Calculated properties

formula  space group  case  functional  result  observed
Al2Ag4TiHf  P-6m2  -  PET-OMat-S (machine-learned potential)  shear modulus (Hill average) 42.51 GPa; Young's modulus (Hill average) 112.8 GPa; elastic constant C11 159.2 GPa; elastic constant C12 87.13 GPa; elastic constant C13 73.16 GPa; elastic constant C33 193.2 GPa  -
Zn3Hg5Se4Te4  P3m1  Cm order with 50% unlike pairs  DFT (PBEsol)  shear modulus (Hill average) 16.39 GPa; Young's modulus (Hill average) 44.24 GPa; energy relative to the Cm order with 58% unlike pairs -7.943 meV/atom; Poisson's ratio (Hill average) 0.350; longitudinal speed of sound in a polycrystal 3.139 km/s; transverse speed of sound in a polycrystal 1.509 km/s  -
Al2GaScN4  P-42m  -  PET-MAD-S 1.6+D3(BJ) (machine-learned potential)  shear modulus (Hill average) 88.53 GPa; Young's modulus (Hill average) 228.9 GPa; elastic constant C11 250.6 GPa; elastic constant C12 147.9 GPa; elastic constant C13 150.5 GPa; elastic constant C33 261.5 GPa  -
Rh2IrP3I5Cl  Cm  -  rVV10  shear modulus (Hill average) 16.88 GPa; Young's modulus (Hill average) 44.56 GPa; highest zone-centre vibration of the computed cell 392.3 cm⁻¹; energy of mixing from Rh3P3I5Cl and Ir3P3I5Cl in the P31m structure -2.130 meV/atom; Poisson's ratio (Hill average) 0.320  -
CaOCl  C2/m  -  PET-MAD-S 1.6 (machine-learned potential)  shear modulus (Hill average) 13.40 GPa; Young's modulus (Hill average) 34.31 GPa; Poisson's ratio (Hill average) 0.280; longitudinal speed of sound in a polycrystal 4.181 km/s; transverse speed of sound in a polycrystal 2.312 km/s; elastic Debye temperature 281.6 K  -
CaCu4Cd  F-43m  -  MACE-MPA-0 (machine-learned potential)  shear modulus (Hill average) 32.97 GPa; Young's modulus (Hill average) 86.54 GPa; elastic constant C11 112.3 GPa; elastic constant C12 59.07 GPa; elastic constant C44 38.05 GPa; Poisson's ratio (Hill average) 0.312  -
Au2SrSiSSe3  P1  -  MACE-MPA-0 (machine-learned potential)  shear modulus (Hill average) 6.64 GPa; Young's modulus (Hill average) 18.01 GPa; Poisson's ratio (Hill average) 0.356; longitudinal speed of sound in a polycrystal 2.247 km/s; transverse speed of sound in a polycrystal 1.063 km/s; elastic Debye temperature 118.0 K  -
FeBe4Ge  F-43m  -  optPBE-vdW  shear modulus (Hill average) 61.80 GPa; Young's modulus (Hill average) 161.1 GPa; elastic constant C11 303.1 GPa; elastic constant C12 53.66 GPa; elastic constant C44 37.01 GPa; Poisson's ratio (Hill average) 0.304  -
VRuPtPd  Pmmm  -  PET-MAD-S 1.6 (machine-learned potential)  shear modulus (Hill average) 127.4 GPa; Young's modulus (Hill average) 324.2 GPa; Poisson's ratio (Hill average) 0.273; longitudinal speed of sound in a polycrystal 5.511 km/s; transverse speed of sound in a polycrystal 3.082 km/s; elastic Debye temperature 423.4 K  -
PtAl6  C2/m  -  EAM (force field)  shear modulus (Hill average) 40.45 GPa; Young's modulus (Hill average) 106.8 GPa; Poisson's ratio (Hill average) 0.321; longitudinal speed of sound in a polycrystal 5.345 km/s; transverse speed of sound in a polycrystal 2.746 km/s; elastic Debye temperature 365.0 K  -
ordered Hf0.8Zr0.2Mn  P4/mmm  -  PET-OMat-S (machine-learned potential)  shear modulus (Hill average) 50.32 GPa; Young's modulus (Hill average) 134.0 GPa; elastic constant C11 222.2 GPa; elastic constant C12 88.11 GPa; elastic constant C13 87.68 GPa; elastic constant C33 221.9 GPa  -
AlRh2Nb2Sb  I-42d  -  DFT (PBEsol)  shear modulus (Hill average) 72.31 GPa; Young's modulus (Hill average) 190.6 GPa; elastic constant C11 261.1 GPa; elastic constant C12 132.7 GPa; elastic constant C13 131.4 GPa  -
RhLaCa2Sr  P4/mmm  -  PET-OMat-S (machine-learned potential)  shear modulus (Hill average) 16.99 GPa; Young's modulus (Hill average) 42.41 GPa; elastic constant C11 47.79 GPa; elastic constant C12 12.01 GPa; elastic constant C13 17.94 GPa; elastic constant C33 66.02 GPa  -
SnZr2  I4/mmm  -  MACE-MPA-0 (machine-learned potential)  shear modulus (Hill average) 37.97 GPa; Young's modulus (Hill average) 102.5 GPa; elastic constant C11 131.8 GPa; elastic constant C12 122.6 GPa; elastic constant C13 82.22 GPa; elastic constant C33 187.7 GPa  -
BeGePSb  Cc  -  DFT (PBEsol)  shear modulus (Hill average) 49.38 GPa; Young's modulus (Hill average) 120.4 GPa; Poisson's ratio (Hill average) 0.219; longitudinal speed of sound in a polycrystal 5.408 km/s; transverse speed of sound in a polycrystal 3.243 km/s; elastic Debye temperature 388.9 K  -
ScHg2CuSe4  I-4  -  DFT (PBEsol)  shear modulus (Hill average) 11.58 GPa; Young's modulus (Hill average) 32.57 GPa; elastic constant C11 66.62 GPa; elastic constant C12 54.47 GPa; elastic constant C13 53.03 GPa  -
Sn4SSe2Te  Cmmm  -  PET-OMat-S (machine-learned potential)  shear modulus (Hill average) 21.12 GPa; Young's modulus (Hill average) 54.86 GPa; Poisson's ratio (Hill average) 0.298; longitudinal speed of sound in a polycrystal 3.553 km/s; transverse speed of sound in a polycrystal 1.905 km/s; elastic Debye temperature 207.9 K  -
SnIn3Co2Cu2  Pmm2  -  MACE-MPA-0 (machine-learned potential)  shear modulus (Hill average) 25.49 GPa; Young's modulus (Hill average) 68.94 GPa; Poisson's ratio (Hill average) 0.352; longitudinal speed of sound in a polycrystal 3.646 km/s; transverse speed of sound in a polycrystal 1.741 km/s; elastic Debye temperature 224.6 K  -
AgSbTe2  Cmmm  -  PET-MAD-S 1.6 (machine-learned potential)  shear modulus (Hill average) 23.07 GPa; Young's modulus (Hill average) 59.80 GPa; Poisson's ratio (Hill average) 0.296; longitudinal speed of sound in a polycrystal 3.326 km/s; transverse speed of sound in a polycrystal 1.790 km/s; elastic Debye temperature 196.0 K  AgSbTe2 (alloy, Fm-3m): longitudinal speed of sound 2.758 km/s (97% dense, ultrasonic pulse-echo), transverse speed of sound 1.629 km/s (97% dense, ultrasonic pulse-echo)
Rh4VTi3  I4/mmm  -  PET-OMat-S (machine-learned potential)  shear modulus (Hill average) 56.63 GPa; Young's modulus (Hill average) 154.3 GPa; elastic constant C11 281.0 GPa; elastic constant C12 111.7 GPa; elastic constant C13 158.6 GPa; elastic constant C33 261.3 GPa  -
Sc2Ru3Sn  Cmmm  -  PET-MAD-S 1.6 (machine-learned potential)  shear modulus (Hill average) 73.48 GPa; Young's modulus (Hill average) 189.1 GPa; Poisson's ratio (Hill average) 0.287; longitudinal speed of sound in a polycrystal 5.305 km/s; transverse speed of sound in a polycrystal 2.901 km/s; elastic Debye temperature 380.4 K  -
SeS3  P1  -  r²SCAN+D3(BJ)  shear modulus (Hill average) 8.70 GPa; Young's modulus (Hill average) 21.75 GPa; energy of mixing from Se and S in the C2/c structure 17.79 meV/atom; Poisson's ratio (Hill average) 0.250  -
Nb3WMo4  P4/mmm  -  MACE-MPA-0 (machine-learned potential)  shear modulus (Hill average) 92.12 GPa; Young's modulus (Hill average) 249.0 GPa; elastic constant C11 507.6 GPa; elastic constant C12 162.4 GPa; elastic constant C13 165.5 GPa; elastic constant C33 513.7 GPa  -
In2Y2Se3S3  Cm  -  PET-OMat-S+D3(BJ) (machine-learned potential)  shear modulus (Hill average) 18.31 GPa; Young's modulus (Hill average) 47.11 GPa; highest zone-centre vibration of the computed cell 342.3 cm⁻¹; energy of mixing from YInSe3 and YInS3 in the P3m1 structure 3.140 meV/atom; Poisson's ratio (Hill average) 0.287  -
Nb2SrO6  C2/m  -  DFT (PBEsol)  shear modulus (Hill average) 46.12 GPa; Young's modulus (Hill average) 119.2 GPa; Poisson's ratio (Hill average) 0.292; longitudinal speed of sound in a polycrystal 5.792 km/s; transverse speed of sound in a polycrystal 3.138 km/s  -
ZnHgCd2S4  P-4m2  -  PET-OMAD-S (machine-learned potential)  shear modulus (Hill average) 19.62 GPa; Young's modulus (Hill average) 53.35 GPa; elastic constant C11 95.60 GPa; elastic constant C12 37.05 GPa; elastic constant C13 56.02 GPa; elastic constant C33 80.33 GPa  -
SnMg2SiP4  I-4  -  MACE-MPA-0 (machine-learned potential)  shear modulus (Hill average) 28.66 GPa; Young's modulus (Hill average) 76.53 GPa; elastic constant C11 107.7 GPa; elastic constant C12 64.96 GPa; elastic constant C13 64.61 GPa; elastic constant C33 94.60 GPa  -
ordered Ag8Si0.5Ge0.5  C2/m  -  PET-OMat-S (machine-learned potential)  shear modulus (Hill average) 17.58 GPa; Young's modulus (Hill average) 49.42 GPa; highest zone-centre vibration of the computed cell 161.3 cm⁻¹; energy of mixing from Ag8Ge and Ag8Si in the I4/mmm structure 0.203 meV/atom; Poisson's ratio (Hill average) 0.406; longitudinal speed of sound in a polycrystal 3.404 km/s  -
Mo6NbTaTi  P312  -  SevenNet-0 (machine-learned potential)  shear modulus (Hill average) 39.78 GPa; Young's modulus (Hill average) 112.8 GPa; highest zone-centre vibration of the computed cell 235.0 cm⁻¹; energy of mixing from TiTa2Mo6 and TiNb2Mo6 in the P-31m structure -1.893 meV/atom; Poisson's ratio (Hill average) 0.417; longitudinal speed of sound in a polycrystal 5.279 km/s  -
Pb4PtS4Se  R-3m  -  DFT (PBEsol)  shear modulus (Hill average) 14.32 GPa; Young's modulus (Hill average) 40.24 GPa; elastic constant C11 81.88 GPa; elastic constant C12 67.65 GPa; elastic constant C13 63.76 GPa; elastic constant C33 82.88 GPa  -